glassy SiBAlOxNy (Si:B:Al = 60:22:18, O:N = 59:41) | r2SCAN+rVV10 (remark: a learned potential made the glass) | longitudinal speed of sound: 7.89 km/s | transverse speed of sound: 4.50 km/s
PtHg2 (space group P4/mmm) | r2SCAN+D4 | longitudinal speed of sound: 3.12 km/s | transverse speed of sound: 1.42 km/s | Debye temperature: 166 K [lab value: Debye temperature = 167 K (tetragonal, 199Hg Mössbauer recoil-free fraction)]
alpha-V2C | DFT (r2SCAN) | longitudinal speed of sound: 8.53 km/s | transverse speed of sound: 4.61 km/s | Debye temperature: 692 K [lab value: VC0.5 (alloy, orthorhombic, Pbcn): Debye temperature = 490 K (calorimetric)]
glassy Si0.75B0.25O1.875 | r2SCAN+rVV10 (remark: a learned potential made the glass; the cells have voids) | longitudinal speed of sound: 5.34 km/s | transverse speed of sound: 3.17 km/s
LaCoGe3 (space group I4mm) | revPBE | longitudinal speed of sound: 4.71 km/s | transverse speed of sound: 2.69 km/s | Debye temperature: 332 K
TmNi2B2C (space group I4/mmm) | DFT (PBE) | longitudinal speed of sound: 5.92 km/s | transverse speed of sound: 3.02 km/s | Debye temperature: 451 K [lab value: TmNi2B2C (phase not stated): Debye temperature = 320 K (1.5 to 400 K, calorimetric, specific heat)]
hexagonal close-packed Zn | RPBE | longitudinal speed of sound: 3.84 km/s | transverse speed of sound: 2.23 km/s | Debye temperature: 281 K [lab value: longitudinal speed of sound = 4.21 km/s (298 K), transverse speed of sound = 2400 m/s, Debye temperature = 240 K (average value)]
rutile-type CrO2 | revPBE | longitudinal speed of sound: 8.83 km/s | transverse speed of sound: 4.92 km/s | Debye temperature: 749 K
beta-FeSi2 | rVV10 | longitudinal speed of sound: 8.31 km/s | transverse speed of sound: 5.04 km/s | Debye temperature: 711 K [lab value: Debye temperature = 630 K (0 K, calorimetric, heat capacity)]
Cu | BLYP | longitudinal speed of sound: 4.45 km/s | transverse speed of sound: 2.10 km/s | Debye temperature: 299 K [lab value: longitudinal speed of sound = 5010 m/s (298 K, rolled), transverse speed of sound = 2325 m/s (fcc), Debye temperature = 343 K (compiled low-temperature limit)]
EuAuSb (space group P63/mmc) | RPBE | longitudinal speed of sound: 2.85 km/s | transverse speed of sound: 1.58 km/s | Debye temperature: 169 K
corundum-type V2O3 | r2SCAN+rVV10 | longitudinal speed of sound: 8.11 km/s | transverse speed of sound: 4.27 km/s | Debye temperature: 661 K [lab value: longitudinal speed of sound = 7.517 km/s (α-Al2O3 type (trigonal), single crystal, 273 K, Hill average, ultrasonic pulse), transverse speed of sound = 4.058 km/s (α-Al2O3 type (trigonal), single crystal, 273 K, Hill average, ultrasonic pulse), Debye temperature = 625.2 K (α-Al2O3 type (trigonal), single crystal, 298 K, from elastic constants, from Hill average moduli, ultrasonic pulse)]